With r²SCAN+rVV10, we obtain for triclinic C$_{12}$H$_{10}$Br$_2$O$_3$ (space group P$\bar{1}$) a formation energy per atom of -0.14 eV/atom. With r²SCAN+rVV10, we obtain for RbNdSe$_2$ (10$\bar{1}$4) deposited on CuGaTe$_2$ (110) an interface separation energy of 0.47 J/m2, a shortest distance across the interface of 2.30 Å and an interfacial dipole shift of -1.21 eV. Calculations on the (103) surface of NdFe₂Ge₂ (space group I4/mmm) with r2SCAN yield a work function φ of 3.87 eV. Calculations on hexagonal UCuGe (space group P$\bar{6}$m2) with r2SCAN yield a principal component of the electric field gradient at the copper site of 5.43 ×10²¹ V/m², a η$_Q$(Cu) of 0.05, a magnitude of C$_Q$(Cu) of 28.9 MHz, a frequency of the uppermost Cu NQR line of 14.4 MHz, a principal component of the electric field gradient at the germanium site of -0.64 ×10²¹ V/m² and a η$_Q$(Ge) of 0.88. With r²SCAN + spin-orbit coupling, we obtain for free holes in cubic CsLiMoO$_4$ (space group F$\bar{4}$3m) a Seebeck coefficient α for a doping density of 1e+18/cm³ at 900 K of 888 μV K⁻¹, a Seebeck coefficient α for a doping density of 1e+19/cm³ at 900 K of 689 μV K⁻¹, a Seebeck coefficient α for a doping density of 1e+20/cm³ at 900 K of 491 μV K⁻¹ and a Seebeck coefficient α for a doping density of 1e+21/cm³ at 900 K of 291 μV K⁻¹. Calculations on rhombohedral Zr$_2$B (space group R$\bar{3}$m) with r2SCAN yield a formation energy per atom of -0.50 eV/atom. Calculations on Pd6InAl (space group P4/mmm) with r2SCAN yield a ⟨V$_{Bader}$⟩(Pd) of 16.7 Å3, a ⟨V$_{Bader}$⟩(In) of 14.6 Å3 and a ⟨V$_{Bader}$⟩(Al) of 7.2 Å3. Calculations on hexagonal ZrPdGa (space group P$\bar{6}$m2) with WC (remark: doubtful) yield a N(E) within ~0.2 eV of E$_F$ of 0.604 states/eV per atom. Calculations on SrIrAlSi₂ (space group I4̄m2) with HSE06 yield a calculated bandgap of 0.00 eV. Calculations on a Se-site vacancy (V$_{\mathrm{Se}}$) in rhombohedral MgCdTeSe (space group R3m) (under the most favorable growth conditions for the defect) with r²SCAN+rVV10 with HSE06 band edges (remark: further charges may be stable) yield a defect formation energy E^f for a mid-gap Fermi level of 1.77 eV. Calculations on cubic MnAu$_3$ (space group Pm$\bar{3}$m) with revTPSS (remark: not the ground state) yield a magnetic moment per atom of 1.12 μ_B/atom. When Al2SiO5 (Pnma) is measured, the band gap is 9.1 eV (single crystal, XPS valence edge plus core-level electron energy loss onset). With HSE06, we obtain for Al2SiO5 (space group Pm) a calculated bandgap of 6.17 eV. With r2SCAN, we obtain for an isolated Hf solute atom in cubic La$_5$Ru$_3$Al$_2$ (space group I2$_1$3) (remark: it replaces La) a solution energy E$_{sol}$ at solute saturation of 1.11 eV and a ΔV of -8.0 Å³ per solute atom. Calculations on tetragonal RbBa$_4$Sb$_3$O (space group I4/mcm) with r²SCAN + spin-orbit coupling (remark: The undoped crystal's own electrons and holes change the coefficient by 10 μV/K or more up to 10¹⁸ per cm³ at 900 K, and the second set's often at heavier doping and lower temperature too. Those values hang on the gap, and on giving electrons and holes the same relaxation time. r2SCAN usually makes a gap too narrow. HSE06 gives these bands a gap of 1.51 eV) yield an intrinsic thermopower at 600 K of -300 μV K⁻¹ and an intrinsic thermopower at 900 K of -295 μV K⁻¹. With r2SCAN, we obtain for cubic Mg$_6$GeO$_8$ (space group Fm$\bar{3}$m) (under biaxial strain of -3% in the (001) plane) a calculated minimum direct band gap of 5.332 eV. With r2SCAN, we obtain for Pt2Mo-type VNi$_2$ (600 K) a phonon frequency below which 50% of the heat is carried of 157 cm-1 and a phonon frequency below which 90% of the heat is carried of 239 cm-1.